DFT results

DFT-PBE predicts that B11 ZrAg [P4/nmm, no. 129] has a density of states within about 0.2 eV of the Fermi level of 0.575 states/eV per atom and a mean Fermi velocity of 4.862 10⁵ m/s.
DFT-PBE gives the lithium zinc fluoride LiZnF3 [Pm-3m, no. 221] (remark: doubtful) a hole mass (harmonic mean over directions) of 1.318 m_e.
DFT-PBE gives LaZn intermetallic [Pm-3m, no. 221] (6 GPa) a volume of 24.4 Å³ per atom. When LaZn (Pm-3m) at ambient pressure is measured, the volume is 26.37 Å³/atom (diffraction).
DFT (LDA) gives Mg2Cd2ZnHgTe6 [C2, no. 5] ((100) in-plane biaxial strain of -1%) a mean electron mass of 0.08 electron masses.
DFT-PBEsol predicts that the zirconium molybdenum nitride ZrMoN2 [P-6m2, no. 187] has an elastic constant C13 of 231.2 GPa, an elastic constant C33 of 437.4 GPa, an elastic constant C44 of 148.4 GPa, a Drude plasma energy (mean over directions) of 3.395 eV, a Drude plasma energy (in the basal plane) of 3.538 eV and a Drude plasma energy (along c) of 3.090 eV.
DFT (LDA) gives NbAs [I41md] (remark: doubtful: it includes the strain energy of another functional's geometry) an energy of formation of -0.76 eV per atom.
DFT-r2SCAN gives the magnesium indium gallium telluride MgInGaTe4 [R3m, no. 160] a volume of 33.4 Å³ per atom.
DFT-r2SCAN predicts that the potassium sodium magnesium antimonide KNa2Mg2Sb4 [P4/nmm, no. 129] has a least plasma energy over polarisations of 0.03 eV, a share of sunlight that a flat surface absorbs of 46 %, a plasmonic quality −ε1/ε2 at 555 nm of 0.00, a reflectance at 555 nm of 44 % and a contrast of the reflectance between polarisations at 555 nm of 31 points.
PET-OMAD-S (machine-learned potential) predicts that LiF (lithium fluoride) [Fm-3m, no. 225] (20 GPa) has a volume of 6.6 Å³ per atom. Measurements on LiF (Fm-3m) at ambient pressure find a volume of 8.17 Å³/atom (diffraction).
DFT-PBEsol predicts that cubic Laves phase SrIr2 ((001) in-plane biaxial strain of +3%) has a resistivity times mean free path, ρλ (along c) of 11.66 10⁻¹⁶ Ω m², an energy relative to the unstrained cell of 21.21 meV/atom and a mean in-plane stress, positive in tension of 6.033 GPa.
DFT-PBEsol gives cubic rhenium(VI) oxide (20 GPa) (remark: doubtful) a density of states within about 0.2 eV of the Fermi level of 0.198 states/eV per atom.
r2SCAN+rVV10 with independent particles and HSE06's gap, where absorption reaches 1 per μm gives the lutetium cadmium selenide Lu2CdSe4 [Fd-3m, no. 227] (gap: HSE06, wavelength: 589, thickness: 500) a photon energy at which absorption reaches 1 per μm of 1.65 eV.